First-principles data

We ran r²SCAN+U on RbLiNpBr5 [C2/c] and found that its energy above the convex hull is 42 meV/atom and its mass density is 4.06 g/cm^3.

We ran r²SCAN on beta-K2SO4-type Ba$_{2}$SiO$_{4}$ and found that its volume per atom is 16 Å³/atom. Measurements on Ba2SiO4 (Pnma) find a volume of 15.84 Å³/atom (diffraction).

When ordered Sn$_{0.5}$Ge$_{0.5}$Se [P2$_{1}$/m, no. 11] is calculated with r²SCAN+rVV10, the computed smallest direct gap including spin–orbit coupling (SOC) is 1.04 eV.

We ran r²SCAN+rVV10 on C$_{20}$H$_{30}$N$_{8}$O$_{8}$ [P-1, no. 2] and found that its effective hole mass m$_{h}$ parallel to [1−10] is 1.2 m_0 and its hole effective mass at 15° from [110] is 3.9 m_0.

When AgScSe$_{2}$O$_{8}$ [C2/m, no. 12] (for T = 300 K) is calculated with r²SCAN, the median group velocity v$_{g}$ of the heat carriers in the direction of maximum thermal conductivity is 1.7 km/s.

We ran rev-vdW-DF2 on (CH$_{3}$Cl)$_{2}$(Cl$_{2}$) [P2$_{1}$/c, no. 14] and found that its mass density is 1.53 g/cm^3 and its decomposition energy ΔE$_{d}$ (compound minus competing phases) is 173 meV/atom.

We ran HSE06 on BiCuCr2O8 [I-4m2] and found that its computed smallest direct gap is 1.40 eV, its bandgap calculated with spin–orbit coupling (SOC) is 1.25 eV and its computed smallest direct gap including spin–orbit coupling (SOC) is 1.27 eV.

We ran r²SCAN on Au$_{4}$Mg$_{2}$ScY [R-3m, no. 166] and found that its K$_{0}$ is 97 GPa.

When Sn$_{5}$KBr$_{11}$ [C2/m, no. 12] is calculated with r²SCAN+rVV10, the potassium electric field gradient (V$_{zz}$) is 1.48 ×10²¹ V/m², the η of the EFG at K is 0.70, the K quadrupolar coupling magnitude is 2.16 MHz and the frequency of the uppermost K NQR line is 1.16 MHz.

When AlZnY [P6$_{3}$/mmc, no. 194] is calculated with r²SCAN, the electronic density of states at the Fermi level N(E$_{F}$) is 0.57 per eV per atom.

We ran r²SCAN+U on TaCrSr$_{4}$O$_{8}$ [Cmmm, no. 65] (for T = 300 K) and found that its 50% thermal conductivity accumulation frequency is 65 1/cm and its 90% thermal conductivity accumulation frequency is 349 1/cm.

We ran HSE06 on TaTiBa$_{2}$O$_{6}$ [P4/mmm, no. 123] (remark: doubtful: it includes the strain energy of another functional's geometry) and found that its heat of formation is -3.2 eV atom⁻¹.

We ran r²SCAN on NbLiO$_{3}$ [Pbcm, no. 57] and found that its niobium electric field gradient (V$_{zz}$) is 2.62 ×10²¹ V/m², its η of the EFG at Nb is 0.53, its Nb quadrupolar coupling magnitude is 20.3 MHz and its frequency of the uppermost Nb NQR line is 3.30 MHz. In experiments on NbLiO3 (R3c), the quadrupole coupling is 22.02 MHz (for Nb, for ⁹³Nb).

When FeTi$_{3}$Sn$_{2}$P$_{6}$O$_{24}$ [P1, no. 1] is calculated with r²SCAN+U, the net magnetic moment μ is 0.1 μ_B/atom.

When bcc Sb is calculated with r²SCAN+rVV10, the electron occupation of the 5s subshell per antimony atom is 1.9, the antimony 5s band centre (filled states only, Fermi level at zero) is -8.95 eV, the electron occupation of the 5p subshell per antimony atom is 3.1 and the antimony 5p band centre (filled states only, Fermi level at zero) is -3.24 eV.

We ran MACE-MPA-0+D3(BJ) (machine-learned potential) on Sr2TeBr2 [R-3m] and found that its volume per atom is 36 Å³/atom.